First-principles data

Compound  Space group  expt.  Method  Result
PdLa2P2  P6_3/mmc  -  DFT (r2SCAN)  electric field gradient (EFG) Vzz at lanthanum nuclei -1.48 ×10²¹ V/m²; EFG asymmetry parameter η at the La site 0.00; magnitude of e²qQ/h at the La site 7.35 MHz; max. NQR freq. (La) 1.58 MHz
AgY2Ge3  Fmmm  -  DFT (r2SCAN)  electric field gradient (EFG) Vzz at silver nuclei 2.60 ×10²¹ V/m²; EFG asymmetry parameter η at the Ag site 0.04
MnOF2  P2_1/c  -  r2SCAN+U  electric field gradient (EFG) Vzz at manganese nuclei 5.87 ×10²¹ V/m²; EFG asymmetry parameter η at the Mn site 0.38; magnitude of e²qQ/h at the Mn site 46.8 MHz; max. NQR freq. (Mn) 13.7 MHz; electric field gradient (EFG) Vzz at oxygen nuclei 18.1 ×10²¹ V/m²; EFG asymmetry parameter η at the O site 0.35
DyCo2In  Pmma  -  DFT (r2SCAN)  electric field gradient (EFG) Vzz at indium nuclei 4.92 ×10²¹ V/m²; EFG asymmetry parameter η at the In site 0.21; magnitude of e²qQ/h at the In site 91.9 MHz; max. NQR freq. (In) 15.3 MHz
TiZr4HfSi4  P4/m  -  DFT (r2SCAN)  electric field gradient (EFG) Vzz at silicon nuclei 2.08 ×10²¹ V/m²; EFG asymmetry parameter η at the Si site 0.01
PuMgRa2O6  Fm-3m  -  r2SCAN+U  electric field gradient (EFG) Vzz at oxygen nuclei 3.96 ×10²¹ V/m²; EFG asymmetry parameter η at the O site 0.47; magnitude of e²qQ/h at the O site 2.45 MHz; max. NQR freq. (O) 0.708 MHz
Al5Cu4Sr2  Fmmm  -  DFT (r2SCAN)  electric field gradient (EFG) Vzz at strontium nuclei 4.25 ×10²¹ V/m²; EFG asymmetry parameter η at the Sr site 0.02; magnitude of e²qQ/h at the Sr site 31.4 MHz; max. NQR freq. (Sr) 5.23 MHz; electric field gradient (EFG) Vzz at copper nuclei -1.92 ×10²¹ V/m²; EFG asymmetry parameter η at the Cu site 0.63
C22H24CdCl2N8O2S2  P-1  -  r2SCAN+rVV10  electric field gradient (EFG) Vzz at sulfur nuclei 18.6 ×10²¹ V/m²; EFG asymmetry parameter η at the S site 0.88; magnitude of e²qQ/h at the S site 31.1 MHz; max. NQR freq. (S) 17.4 MHz; electric field gradient (EFG) Vzz at chlorine nuclei 7.29 ×10²¹ V/m²; EFG asymmetry parameter η at the Cl site 0.44
Pt12Co3V  P4/mmm  -  DFT (r2SCAN)  electric field gradient (EFG) Vzz at vanadium nuclei -2.17 ×10²¹ V/m²; EFG asymmetry parameter η at the V site 0.00; magnitude of e²qQ/h at the V site 2.72 MHz; max. NQR freq. (V) 0.584 MHz
Y3Ni8Ag  R3m  -  DFT (r2SCAN)  electric field gradient (EFG) Vzz at silver nuclei -0.27 ×10²¹ V/m²; EFG asymmetry parameter η at the Ag site 0.00
V3Nb2Si4  P2_1/c  -  DFT (r2SCAN)  electric field gradient (EFG) Vzz at niobium nuclei 1.78 ×10²¹ V/m²; EFG asymmetry parameter η at the Nb site 0.73; magnitude of e²qQ/h at the Nb site 13.7 MHz; max. NQR freq. (Nb) 2.19 MHz
La2SrSi2  P4/mbm  -  DFT (r2SCAN)  electric field gradient (EFG) Vzz at strontium nuclei 2.31 ×10²¹ V/m²; EFG asymmetry parameter η at the Sr site 0.00; magnitude of e²qQ/h at the Sr site 17.1 MHz; max. NQR freq. (Sr) 2.85 MHz; electric field gradient (EFG) Vzz at lanthanum nuclei 10.6 ×10²¹ V/m²; EFG asymmetry parameter η at the La site 0.39
In4AgMg2Ca  R-3m  -  DFT (r2SCAN)  electric field gradient (EFG) Vzz at calcium nuclei -0.41 ×10²¹ V/m²; EFG asymmetry parameter η at the Ca site 0.00; magnitude of e²qQ/h at the Ca site 0.402 MHz; max. NQR freq. (Ca) 0.086 MHz; electric field gradient (EFG) Vzz at magnesium nuclei 0.95 ×10²¹ V/m²; EFG asymmetry parameter η at the Mg site 0.00
Zn2Y6S  P2_1/c  -  DFT (r2SCAN)  electric field gradient (EFG) Vzz at zinc nuclei 3.43 ×10²¹ V/m²; EFG asymmetry parameter η at the Zn site 0.86; magnitude of e²qQ/h at the Zn site 10.1 MHz; max. NQR freq. (Zn) 2.74 MHz; electric field gradient (EFG) Vzz at sulfur nuclei -0.95 ×10²¹ V/m²; EFG asymmetry parameter η at the S site 0.63
C20H16Cl2N2O4Zn2  P-1  -  r2SCAN+rVV10  electric field gradient (EFG) Vzz at nitrogen nuclei -5.67 ×10²¹ V/m²; EFG asymmetry parameter η at the N site 0.02; magnitude of e²qQ/h at the N site 2.80 MHz; max. NQR freq. (N) 2.12 MHz; electric field gradient (EFG) Vzz at zinc nuclei 4.01 ×10²¹ V/m²; EFG asymmetry parameter η at the Zn site 0.28
C5H15B10IO2  P-1  -  r2SCAN+rVV10  electric field gradient (EFG) Vzz at iodine nuclei 78.0 ×10²¹ V/m²; EFG asymmetry parameter η at the I site 0.03; magnitude of e²qQ/h at the I site 1297 MHz; max. NQR freq. (I) 389 MHz
Y3NiGa2Al3  P-62m  -  DFT (r2SCAN)  electric field gradient (EFG) Vzz at gallium nuclei -7.98 ×10²¹ V/m²; EFG asymmetry parameter η at the Ga site 0.00; magnitude of e²qQ/h at the Ga site 33.0 MHz; max. NQR freq. (Ga) 16.5 MHz; electric field gradient (EFG) Vzz at aluminum nuclei -1.46 ×10²¹ V/m²; EFG asymmetry parameter η at the Al site 0.25
RbLiCu2(SO4)2(OH)·H2O  Cm  -  r2SCAN+U  electric field gradient (EFG) Vzz at rubidium nuclei 1.45 ×10²¹ V/m²; EFG asymmetry parameter η at the Rb site 0.66; magnitude of e²qQ/h at the Rb site 4.68 MHz; max. NQR freq. (Rb) 2.50 MHz; electric field gradient (EFG) Vzz at lithium nuclei -0.155 ×10²¹ V/m²; EFG asymmetry parameter η at the Li site 0.81
SrCr3O(PO4)3  P21/m  -  r2SCAN+U  electric field gradient (EFG) Vzz at strontium nuclei 4.82 ×10²¹ V/m²; EFG asymmetry parameter η at the Sr site 0.93; magnitude of e²qQ/h at the Sr site 35.6 MHz; max. NQR freq. (Sr) 5.49 MHz
ramsdellite TiO2  Pnma  TiO2 (I41/amd): quadrupole coupling = 4.79 MHz (for Ti, for ⁴⁹Ti, at room temperature, by nuclear magnetic resonance, on a powder); TiO2 (P42/mnm): field gradient asymmetry = 0.19 (for Ti, at room temperature, by nuclear magnetic resonance, on a powder)  DFT (r2SCAN)  electric field gradient (EFG) Vzz at titanium nuclei -2.47 ×10²¹ V/m²; EFG asymmetry parameter η at the Ti site 0.77; magnitude of e²qQ/h at the Ti site 14.7 MHz; max. NQR freq. (Ti) 2.96 MHz
Ru2Tl2O7  Fd-3m  -  DFT (r2SCAN)  electric field gradient (EFG) Vzz at thallium nuclei -26.6 ×10²¹ V/m²; EFG asymmetry parameter η at the Tl site 0.22; electric field gradient (EFG) Vzz at ruthenium nuclei -12.6 ×10²¹ V/m²; EFG asymmetry parameter η at the Ru site 0.19; magnitude of e²qQ/h at the Ru site 141 MHz; max. NQR freq. (Ru) 41.9 MHz
BiLa4PS2  P2/m  -  r2SCAN+rVV10  electric field gradient (EFG) Vzz at bismuth nuclei -3.55 ×10²¹ V/m²; EFG asymmetry parameter η at the Bi site 0.75; magnitude of e²qQ/h at the Bi site 36.2 MHz; max. NQR freq. (Bi) 5.75 MHz; electric field gradient (EFG) Vzz at phosphorus nuclei 0.46 ×10²¹ V/m²; EFG asymmetry parameter η at the P site 0.06
hcp Eu  P6_3/mmc  -  DFT (r2SCAN)  electric field gradient (EFG) Vzz at europium nuclei 1.88 ×10²¹ V/m²; EFG asymmetry parameter η at the Eu site 0.02; magnitude of e²qQ/h at the Eu site 41.1 MHz; max. NQR freq. (Eu) 12.3 MHz
ReTeS  F-43m  -  DFT (r2SCAN)  electric field gradient (EFG) Vzz at rhenium nuclei -3.11 ×10²¹ V/m²; EFG asymmetry parameter η at the Re site 0.00; magnitude of e²qQ/h at the Re site 146 MHz; max. NQR freq. (Re) 43.7 MHz; electric field gradient (EFG) Vzz at tellurium nuclei -16.8 ×10²¹ V/m²; EFG asymmetry parameter η at the Te site 0.00